Simulation summary

## MoCoNi2 (Cmcm), (001) surface, 4.1 Å film
r²SCAN results
D(E) averaged from about 0.2 eV below to about 0.2 eV above E$_{F}$: 0.651 states/eV per atom

## Li2MgZnP2 (P-4m2), (201) surface
r²SCAN results
surface energy γ: 0.71 J m⁻²

## Ti$_{3}$SiN$_{2}$ (P6$_{3}$/mmc), B$_\text{i}$ center
r²SCAN results
binding energy (BE) of one additional B atom: -0.76 eV
V(host + one B atom) − V(host): 3.3 Å3
total magnetic moment of the cell with one extra B atom relative to the pristine cell: 0.00 μ_B

## Rb$_{2}$SbB$_{3}$O$_{8}$ (P2$_{1}$/c)
r²SCAN results
E$_{form}$: -2.30 eV per atom

## AgTiF$_{5}$ (C2/c)
r²SCAN results
highest phonon frequency ω$_{max}$: 746 1/cm
highest long-wavelength LO phonon frequency ω$_{LO}$: 746 1/cm
phonon band centre: 258 1/cm
Debye temp. (from avg. phonon frequency): 496 K
maximum phonon gap: 0 1/cm
ZPE: 48.0 meV/atom

## FrK$_{2}$Yb(PO$_{4}$)$_{2}$ (P$\bar{3}$m1)
r²SCAN results
principal EFG component V$_{zz}$ at the P site: -2.48 ×10²¹ V/m²
quadrupole asymmetry parameter for phosphorus: 0.00

## Gd3Y13O24 (C2), (21-1) surface, ending in 3 O over 3 O, 3 O, 3 O and GdY5, from the bulk band edges
r²SCAN results
surface ionization potential (IP): 6.00 eV

## SiSe2 (I-42d)
r2SCAN+rVV10 results
Pugh's ductility index (B/G): 1.52
longitudinal elastic wave velocity (v$_{l}$): 3.59 km s⁻¹
v$_{t}$: 2.13 km s⁻¹
average speed of sound: 2.36 km s⁻¹
Debye temperature θ$_{D}$: 238 K
amorphous limit of the lattice thermal conductivity: 0.50 W/m-K

## SrMgSi (Pnma), ε_[100] = -1%, uniaxial
r²SCAN results
average volume per atom: 25.2 Å³ per atom

## tetragonal copper magnesium oxide (CuMgO2) (I41/amd, No. 141)
r²SCAN results
electron effective mass in the ab plane: 1.9 m₀

## MgGaAl4 (Cmmm)
r²SCAN results
absolute value of eQV_zz/h at the gallium nucleus: 10.7 MHz
highest Ga NQR frequency: 5.38 MHz

## FeNbO$_{4}$ (C2/m), N$_\text{O}$ center (site 2 of 4), 1/24 substitution
HSE results
remark: not the ground state
calculated largest eigenvalue gap in the neighborhood of the Fermi level: 2.321 eV
calculated occupied-unoccupied gap: 2.321 eV
net μ$_{spin}$ per cell: 29 μ_B
largest local spin magnetic moment μ$_{spin}$: 4.138 μ_B
lab value: undoped FeNbO4 (alloy, Pbcn): band gap 2.08 eV (photoelectrochemical spectral response)

## Sc$_{6}$NiGe$_{2}$ (P$\bar{6}$2m)
r²SCAN results
bulk modulus K: 84 GPa

## Ag$_{2}$InAlO$_{4}$ (Pbcm)
r²SCAN results
theoretical density: 6.85 g/cm³
ΔE vs. competing phases: 39 meV/atom
cohesive energy: 4.56 eV per atom

## palladium monotelluride (10$\bar{1}$0) [P6$_{3}$/mmc] with a Nb$_{2}$Se(001) [C2/m] overlayer
r2SCAN+rVV10 results
work of separation: 0.902 J m⁻²
shortest interatomic distance across the interface: 2.82 Å
CPD: -1.32 eV

## Al$_{2}$In$_{4}$N$_{3}$As$_{3}$ (Amm2)
LAK results
remark: doubtful: it includes the strain energy of another functional's geometry
E$_{form}$: 0.05 eV per atom

## Cs$_{3}$Ag$_{2}$CaCl$_{9}$ (P$\bar{3}$m1)
r2SCAN+rVV10 results
E$_{form}$: -1.80 eV per atom

## SrCeN$_{2}$ (R$\bar{3}$m), 300 K
r²SCAN results
median mean free path of heat-carrying phonons: 18 nm
median group velocity of heat-carrying phonons: 2.9 km s⁻¹
κ-weighted median phonon relaxation time: 5.9 ps

## Sc$_{2}$SbTe$_{5}$ (C2/m)
r2SCAN+rVV10 results
magnetization M: 0.00 μB/atom

## Li$_{2}$TeBr$_{6}$ (P$\bar{3}$1m)
r2SCAN+rVV10 results
ΔE$_{hull}$: 0.0 meV/atom
cohesive energy: 2.63 eV per atom
theoretical density: 4.19 g/cm³
spin-orbit-corrected formation energy per atom: -0.997 eV per atom

## Sr$_{3}$MoO$_{6}$ (R$\bar{3}$)
HSE results
E$_{form}$: -2.64 eV per atom

## BaMgO2 (P4/nmm)
r²SCAN results
static k value: 19.4

## Co2AgAl3 (P4/mmm)
r2SCAN+rVV10 results
E$_{form}$: -0.35 eV per atom

## Ca$_{5}$Zn$_{4}$Ge (P4/mmm)
r²SCAN results
imaginary part of the interband dielectric function at 0.5 eV: 76
imaginary part of the interband dielectric function at 0.75 eV: 23
imaginary part of the interband dielectric function at 1 eV: 13
imaginary part of the interband dielectric function at 1.25 eV: 10
imaginary part of the interband dielectric function at 1.5 eV: 7.2
imaginary part of the interband dielectric function at 2 eV: 9.3

## AgCu$_{2}$SiSe$_{4}$ (I$\bar{4}$2m)
r²SCAN results
D(E$_{F}$): 0.86 per eV per atom

## Mg$_{2}$InBi$_{2}$ (P4/mbm)
r2SCAN+rVV10 results
optical absorption per unit volume of a small spherical particle in water between 400 and 700 nm: 8.6 μm²/μm³
optical absorption per unit volume of a small spherical particle in water between 700 and 1350 nm: 3.3 μm²/μm³

## Pd(111) on ReO3(110) (rhenium trioxide structure)
r2SCAN+rVV10 results
vertical distance across the interface: 1.68 Å

## GeTe (Cmcm)
SG4 results
D(E) averaged from about 0.2 eV below to about 0.2 eV above E$_{F}$: 0.239 states/eV per atom
⟨v$_{F}$⟩: 4.776 10⁵ m/s

## ZnIrTaO$_{6}$ (P4$_{2}$nm)
r²SCAN results
mean Zn on-site force constant: 130 N/m
mean Ir on-site force constant: 684 N/m
mean Ta on-site force constant: 350 N/m
mean O on-site force constant: 227 N/m

## CsMo3S3 (P63/m)
r²SCAN results
Mo 4d partial density of states at the Fermi level per eV per Mo atom: 0.017
S 3p partial density of states at the Fermi level per eV per S atom: 0.002

## MgNi$_{2}$O$_{4}$ (I4$_{1}$/a), 600 K
r2SCAN+U results
phononic part of the thermal conductivity for heat flow along the crystallographic a axis: 9.6 W/m-K
lattice contribution to the b-axis thermal conductivity: 9.6 W/m-K
phonon thermal conductivity parallel to c: 11 W/m-K

## MgAgAlSe3 (Cm), -1% uniaxial strain along [010]
HSE results
unit-cell parameter a: 13.80 Å
cell parameter along the b axis: 4.022 Å
lattice parameter c: 6.065 Å
theoretical density: 4.345 g/cm³
average nearest-neighbor distance: 2.450 Å
shortest Mg nearest-neighbour distance: 2.531 Å